## VPtSe2Te2, two-dimensional (2D) nanosheet
optB86b-vdW results
density of states within about 0.2 eV of the Fermi energy: 0.554 states/eV per atom
spin polarisation of the electronic states near the Fermi level: 44.75 %
largest local magnetic moment (spin contribution): 0.858 μB

## calcium copper arsenide (CaCuAs) (P63/mmc)
r2SCAN+rVV10 results
rigidity modulus: 52 GPa
Young's modulus E: 125 GPa

## NaMgP (P4/nmm)
DFT-r2SCAN results
theoretical direct gap E_g^dir: 2.30 eV

## manganese platinum oxide (MnPtO4) (I41md)
r2SCAN+U shifted to the HSE06 gap results
n_∞: 2.87
electronic dielectric constant: 8.26
refractive index at 589 nm: 3.14
long-wavelength birefringence: 0.155
optical birefringence at 589 nm: 0.202
photon energy hν at the 1 per micron onset of direct absorption: 1.68 eV

## Ba3YB9O18 (P63/m)
DFT-r2SCAN results
formation energy relative to the convex hull: 8 meV per atom
energy of cohesion: 6.71 eV per atom
calculated density: 3.87 g/cm³
measured: density 3.89 g/cm³ (calculated from X-ray cell)

## ordered In0.6Ga0.4As0.4Sb0.6 (R3m)
DFT-PBEsol results
remark: without LO-TO splitting
highest optical phonon frequency at Γ: 240 cm⁻¹

## calcium nickel iridium nitride (Ca2NiIrN2) (P42/mnm)
DFT-r2SCAN results
rigidity modulus: 59.6 GPa
Young's modulus E: 154 GPa
Poisson coefficient: 0.29
calculated density: 6.37 g/cm³
bulk modulus (K): 107 GPa
universal elastic anisotropy index: 2.3

## manganese iron silicide (MnFe6Si) (Pm-3)
DFT-r2SCAN results
magnetic moment: 1.43 μ_B/atom

## RbHf2(PO4)3 (R-3c)
DFT-r2SCAN results
mean atomic volume: 14.7 Å³/atom

## AlGeO3 (P-31m), Al vacancy
r2SCAN with HSE06 band edges results
PL band width W(300 K) for electron capture by the -2 state: 0.62 eV

## intermetallic Y5Ni2Bi (I4/mcm)
DFT-r2SCAN results
electronic DOS at the Fermi energy: 0.85 per eV per atom

## intermetallic FeCo2Ga (Fm-3m)
mBEEF results
mean atomic volume: 11.3 Å³/atom
measured: volume 11.80 Å³/atom (diffraction)